{"compound": "C8H12N2O3", "space_group": "P-1", "method": "r²SCAN+rVV10", "theoretical least direct gap [eV]": 3.38}
{"compound": "ScTaO4", "space_group": "P21/c", "method": "HSE06", "theoretical least direct gap [eV]": 4.21, "theoretical band gap with spin-orbit coupling [eV]": 4.21}
{"compound": "Rb2UI5Cl", "space_group": "I4mm", "method": "HSE06", "theoretical least direct gap [eV]": 2.67}
{"compound": "C28H24HgN2O2S2", "space_group": "P-1", "method": "HSE06", "theoretical least direct gap [eV]": 4.01, "theoretical band gap with spin-orbit coupling [eV]": 4.01, "theoretical least direct gap with spin-orbit coupling [eV]": 4.02}
{"compound": "Li2MnV(P2O7)2", "space_group": "P1", "method": "r²SCAN+U", "theoretical least direct gap [eV]": 0.67}
{"compound": "ZnAl2Te4", "space_group": "Pc", "method": "HSE06", "theoretical least direct gap [eV]": 2.52, "density [g/cm³]": 4.78, "energy above competing phases [meV/atom]": 6, "lab value": "ZnAl2Te4 (defect chalcopyrite (uncertain), I-4): density 4.95 g/cm³"}
{"compound": "SrCdHf2O6", "space_group": "Cmcm", "method": "HSE06", "theoretical least direct gap [eV]": 4.71, "theoretical band gap with spin-orbit coupling [eV]": 4.71}
{"compound": "ZnAs2", "space_group": "P21/c", "method": "HSE06", "theoretical least direct gap [eV]": 1.13, "lab value": "band gap 1.05 eV (monoclinic, exciton optical spectroscopy)"}
{"compound": "LiLaSe2", "space_group": "R-3m", "method": "HSE06", "theoretical least direct gap [eV]": 3.26}
{"compound": "Rb2Ag2F7", "space_group": "P-1", "method": "r²SCAN", "theoretical least direct gap [eV]": 0.71}
{"compound": "Cs2NbI4F2", "space_group": "I4/mmm", "method": "HSE06", "theoretical least direct gap [eV]": 2.73}
{"compound": "YAcWO6", "space_group": "P312", "method": "r²SCAN", "theoretical least direct gap [eV]": 3.65, "theoretical band gap with spin-orbit coupling [eV]": 3.57}
{"compound": "Ca2InAlF8", "space_group": "P2/m", "method": "HSE06", "theoretical least direct gap [eV]": 3.58, "theoretical band gap with spin-orbit coupling [eV]": 3.12}
{"compound": "C12H16Cl2CuN4O2", "space_group": "P-1", "method": "HSE06", "theoretical least direct gap [eV]": 3.36}
{"compound": "SrLa2Si2O8", "space_group": "R-3m", "method": "HSE06", "theoretical least direct gap [eV]": 5.54}
{"compound": "BiMoO4F", "space_group": "P21/c", "method": "HSE06", "theoretical least direct gap [eV]": 4.27, "theoretical band gap with spin-orbit coupling [eV]": 3.82, "theoretical least direct gap with spin-orbit coupling [eV]": 3.94}